Simulation summary

Au5Si3 (space group Cmmm, No. 65) (start: r²SCAN) was studied in G0W0 from r²SCAN, where its inelastic lifetime τ of 2 eV electrons in the G0W0 approximation equals 15.3 fs, its G0W0 electron inelastic mean free path at 2 eV equals 8.7 nm and its G0W0 electron inelastic mean free path at 5 eV equals 2.4 nm.
TbPt3Zn2 (space group P63/mmc) was studied in r²SCAN (remark: 4f levels left out), where its calculated band-gap energy equals 0.0 eV.
Hf2N2Se (space group P63/mmc, No. 194) ((0001)-plane biaxial strain: +0.75%) was studied in HSE06, where its atomic volume equals 15 Å³ per atom.
Hf3Ni2Pd2As4 (space group Pm, No. 6) was studied in r²SCAN, where its calculated Eg^SOC equals 0.00 eV.
the FeVO4·H2O(1-10) surface (space group P-1, No. 2) (terminated by H (out of H2O) over OH (out of H2O) and O) was studied in r²SCAN+U, where its H surface-atom displacement along the outward normal, referenced to the slab center equals -0.02 angstrom.
CsWF6 (space group C2/c, No. 15) was studied in HSE06, where its largest magnitude of the magnetisation integrated over one W-centred atomic sphere equals 0.44 μ_B.
Within r²SCAN+U+rVV10 shifted to the HSE06 gap, NaMn5Br12 (space group C2/m, No. 12) is found to have a calculated absorption onset energy minus bandgap of 0.04 eV, an absorption threshold for vertical transitions at α = 10 μm⁻¹ of 0.59 eV, a linear absorption coefficient (direct transitions, 589 nm) of 5.3 per μm and a photovoltaic efficiency limit of a 0.5 μm film from direct optical transitions of 15.3 %.
Within r²SCAN, La2Pt6SnB (space group R-3m) is found to have a K0 of 137 GPa.
BaSr3Mg4 (space group Im-3m, No. 229) was studied in vdW-DF3-opt2, where its density of states N(E) averaged over approximately EF ± 0.4 eV equals 0.899 states/eV per atom and its excess enthalpy over a mechanical mixture of Pmma BaMg and Pmma SrMg equals 5.343 meV per atom.
C16H14MnN8 (space group P21/c) was studied in r²SCAN+rVV10, where its nearest-neighbour bond length d(C–H) equals 1.08 angstrom, its nearest-neighbour bond length d(C–N) equals 1.17 angstrom, its closest C–C contact distance equals 1.38 angstrom and its nearest-neighbour bond length d(Mn–N) equals 2.18 angstrom.
Within r²SCAN+rVV10, Fr4CuSb2Cl12 (space group C2/m, No. 12) is found to have an on-site magnetic moment m_Cu of 0.15 μ_B.
Within r²SCAN, Nb4Mo2Ge3C3 (space group C2/c, No. 15) is found to have a nearest-neighbour bond length d(Mo–C) of 2.13 angstrom, a nearest-neighbour bond length d(Nb–C) of 2.19 angstrom and a nearest-neighbour bond length d(Mo–Ge) of 2.68 angstrom.
Within PBEsol, Cs2ZrBr5I (space group I4mm, No. 107) ((100)-plane biaxial strain: -1.6%) is found to have a calculated direct band gap of 2.175 eV.
the phenakite-type Li2MoO4(11-20) surface (terminated by O over 2 O) was studied in r²SCAN, where its surface energy equals 0.5 J m⁻².
6H-Ba3CaIr2O9 (space group C2/c, No. 15) was studied in r²SCAN, where its Ba RMS displacement per axis at 0 K equals 0.040 angstrom, its Ca RMS displacement per axis at 0 K equals 0.042 angstrom, its Ir RMS displacement per axis at 0 K equals 0.027 angstrom and its O RMS displacement per axis at 0 K equals 0.062 angstrom.
half-Heusler ZrCoSb (space group F-43m) was studied in r²SCAN, where its K0 equals 146 GPa. Measurements on ZrCoSb (F-43m) find a bulk modulus of 135 GPa.
Within r²SCAN, FeRh5Pt4 (space group P4/mmm, No. 123) is found to have a formation energy from the elements of -0.1 eV/atom.
Within r²SCAN, CsKMo3O10 (space group P-1, No. 2) is found to have an electric field gradient Vzz at Cs of 2.70 ×10²¹ V/m², an asymmetry parameter of the electric field gradient at Cs of 0.58, an absolute value of eQV_zz/h at the cesium nucleus of 0.224 MHz, a highest NQR transition frequency for Cs of 0.046 MHz, an electric field gradient Vzz at K of 2.02 ×10²¹ V/m² and an asymmetry parameter of the electric field gradient at K of 0.45.
Sr2CaPd4In3 (space group P-4m2, No. 115) was studied in r²SCAN, where its Sr 4d PDOS at EF (states/eV/Sr atom) equals 0.48, its Ca 3d PDOS at EF (states/eV/Ca atom) equals 0.36, its Pd 4d PDOS at EF (states/eV/Pd atom) equals 0.22, its In 5s PDOS at EF (states/eV/In atom) equals 0.079 and its In 5p PDOS at EF (states/eV/In atom) equals 0.81.
Within HSE06, Mg 2p3/2 in high-pressure clinoenstatite (MgSiO3) (space group C2/c, No. 15) is found to have a core-electron binding energy (CEBE) measured from the VB top of 47.17 eV.
Within r²SCAN+rVV10, Mg3CdSe4 (space group P-43m, No. 215) is found to have an avg. Bader vol. (Mg) of 6.8 Å^3, an avg. Bader vol. (Cd) of 22.0 Å^3 and an avg. Bader vol. (Se) of 42.6 Å^3.
YScPtAu (space group P4mm) was studied in r²SCAN, where its unscreened free-carrier plasma energy ħω_p equals 5.98 eV, its minimum Drude plasma frequency over polarization directions equals 5.56 eV, its first (lowest) plasmon energy equals 11.67 eV, its plasmonic quality factor −ε1/ε2 at 633 nm equals 0.57, its fraction of incident sunlight absorbed by an opaque specimen equals 39 % and its luminous transmittance of a 10 nm thick film equals 53 %.
ReRhCoSi (space group F-43m, No. 216) was studied in r²SCAN, where its lowest optical phonon frequency at Γ (imaginary shown as negative) equals 175.6 cm-1.
PNF2 (space group Cmc21, No. 36) was studied in r²SCAN+rVV10, where its avg. Bader vol. (P) equals 3.0 Å^3, its avg. Bader vol. (N) equals 18.5 Å^3 and its avg. Bader vol. (F) equals 15.7 Å^3.
Ca3IrO6 (space group P21/c, No. 14) was studied in r²SCAN, where its energy above the ground-state hull equals 0.0 meV per atom, its E_coh equals 5.40 eV/atom, its density equals 5.31 g/cm^3 and its formation energy E_f calculated with spin–orbit coupling (SOC) equals -2.371 eV/atom.
Within r²SCAN, VMoPt6 (space group C2/m, No. 12) is found to have a plasma frequency ωp of 3.02 eV, a root mean square (RMS) electron velocity on the Fermi surface of 3.18 ×10⁵ m/s, a figure of merit ρ0λ of 19.1 ×10⁻¹⁶ Ω m², a minimum plasma energy ħω_p of 2.86 eV, a largest principal plasma frequency of 3.22 eV and a best-axis ρλ of 17.1 ×10⁻¹⁶ Ω m².
Pt5Zn2Si (space group Pbam, No. 55) was studied in r²SCAN, where its abs. cross section per particle volume (small sphere in water, 400–700 nm) equals 16 μm²/μm³ and its abs. cross section per particle volume (small sphere in water, 700–1350 nm) equals 2.7 μm²/μm³.
TiTc (space group Pm-3m) was studied in r²SCAN (remark: metallic, and in good metals electrons carry most of the heat), where its κel at 300 K from the Wiedemann–Franz relation equals 90 W/m-K, its B/G ratio equals 2.98, its longitudinal sound velocity equals 6.19 km s⁻¹, its transverse speed of sound equals 2.98 km s⁻¹, its average sound velocity equals 3.35 km s⁻¹, its TD equals 406 K and its glass limit of κ_lat equals 1.1 W/m-K.
W3Ru (space group Pm-3n, No. 223) was studied in r²SCAN, where its CIELAB lightness equals 83, its CIELAB a* (+ red, − green) equals 0.00, its CIELAB b* equals -1 and its metric chroma C*ab equals 1.
La2B8O15 (space group P2/c, No. 13) was studied in HSE06, where its calculated band-gap energy equals 7.1 eV.
Within r²SCAN, Mn9Ga8S20 (space group P3m1, No. 156) is found to have a density of 3.51 g/cm^3, a formation energy with respect to competing phases of 66 meV per atom and an E_coh of 3.90 eV/atom.
Ga7P6Sb (space group Cm, No. 8) was studied in PET-OMAD-S (machine-learned potential), where its formation energy from the elements equals -0.3 eV/atom.